Computed values

With DFT-HSE06, we obtain for orthorhombic BGaNP (Pmc2_1, no. 26) (ε_[100] = -2.4%, uniaxial) a computed band gap of 1.3 eV. Calculations on rhombohedral Ba2Pt2Zn (R-3m, no. 166) with r2SCAN+rVV10 yield a computed band gap of 0.0 eV. Calculations on trigonal PtS3SeV (P3m1, no. 156) (ferromagnetic order) with r2SCAN+D3(BJ) yield a computed band gap of 0.0 eV. With HISS, we obtain for MAX-phase CGaNb2 (+1.5% biaxial strain parallel to (0001)) a computed band gap of 0.0 eV. With HSEsol, we obtain for orthorhombic Ca2Ni2Zn (Immm, no. 71) (-0.8% biaxial strain parallel to (100)) a computed band gap of 0.0 eV. With DD-PBE0, we obtain for tetragonal MgO2Sr (P4/nmm, no. 129) (lattice fixed to that of BaMgO2) a computed band gap of 5.2 eV. Calculations on tetragonal N2TeU2 (I4/mmm, no. 139) with PBEsol+SOC yield a computed band gap of 0.0 eV. With DFT-HSE06, we obtain for CaAu2 (P6/mmm) a computed band gap of 0.0 eV. Calculations on orthorhombic PdRh4(001) surface (Immm, no. 71) (13.5 Å thick layer) with r2SCAN+D3(BJ) yield a computed band gap of 0.0 eV. With r2SCAN+rVV10, we obtain for rhombohedral Cd4S5Te2Zn3 (R3m, no. 160) (-0.5% biaxial strain parallel to (0001)) a computed band gap of 0.0 eV. With r2SCAN+rVV10, we obtain for monoclinic InSc2Se6Tl3 (C2/m, no. 12) a computed band gap of 0.2 eV. Calculations on cubic B12H12Rb2 (Fm-3, no. 202) with DFT-r2SCAN yield a computed band gap of 6.0 eV. Calculations on monoclinic N2TiZr2 (C2/m, no. 12) with DFT-HSE06 yield a computed band gap of 0.0 eV. With r2SCAN+D3(BJ), we obtain for orthorhombic Au2KPSe4 (I222, no. 23) (under 4.5 GPa pressure) a computed band gap of 0.5 eV. With DFT-HSE06, we obtain for trigonal Ge2O9Sr3Ti (P-3m1, no. 164) a computed band gap of 4.2 eV. Calculations on Mg2PbZnTe4 (Pm) with r2SCAN+D3(BJ) yield a computed band gap of 1.0 eV. With r2SCAN+rVV10, we obtain for rhombohedral Cl6Hg2LiNa (R-3, no. 148) a computed band gap of 3.1 eV. With r2SCAN+rVV10, we obtain for orthorhombic AuPuRbS3 (Cmcm, no. 63) a computed band gap of 0.3 eV. Calculations on triclinic C12H4I4O2S4 (P-1, no. 2) with BEEF-vdW yield a computed band gap of 0.0 eV. Calculations on hexagonal LaO2Rb (P6_3/mmc, no. 194) with DFT-HSE06 yield a computed band gap of 5.0 eV. Calculations on tetragonal Al16SSe7Si8 (I-4, no. 82) with r2SCANh yield a computed band gap of 1.9 eV. With DFT-HSE06, we obtain for a chemically disordered alloy of Pb0.75Fe0.25S (Fm-3m, no. 225) (remark: The cell didn't keep the structure that is given, since its atoms lie 0.40 Å (rms) from their sites and it was strained by 4%, so its values are those of a distorted form) a computed band gap of 1.1 eV. Calculations on rhombohedral AlBN2 (R3m, no. 160) with DFT-HSE06 yield a computed band gap of 4.2 eV. With DFT-r2SCAN, we obtain for monoclinic AlMnPd4 (C2/m, no. 12) a computed band gap of 0.0 eV. Experimentally, unstrained Ag3PS4 (Pmn21) has a band gap of 2.43 eV (powder, diffuse reflectance). Calculations on orthorhombic Ag3PS4 (Pmn2_1, no. 31) (strained +2.25% in shear between [001] and [010]) with DFT-HSE06 yield a computed band gap of 2.3 eV. With r2SCAN+rVV10, we obtain for CsAgPaSe4 (P21/m) a computed band gap of 0.0 eV. Calculations on hexagonal MoPd3 (P6_3/mmc, no. 194) with DFT-r2SCAN yield a computed band gap of 0.0 eV. Calculations on perovskite CdCsF3 with PBEsol+D3(BJ) yield a computed band gap of 3.2 eV. Calculations on monoclinic FeKO7P2 (P2_1/c, no. 14) with DFT-HSE06 yield a computed band gap of 4.0 eV. With DFT-r2SCAN, we obtain for monoclinic Ge3La2V2 (Pm, no. 6) a computed band gap of 0.0 eV. Calculations on Sc5Zn4Al (P4/mmm) with LDA+SOC yield a computed band gap of 0.0 eV. Calculations on K2Cu2ThSe4 (C2/m) with r2SCAN+rVV10 yield a computed band gap of 1.0 eV.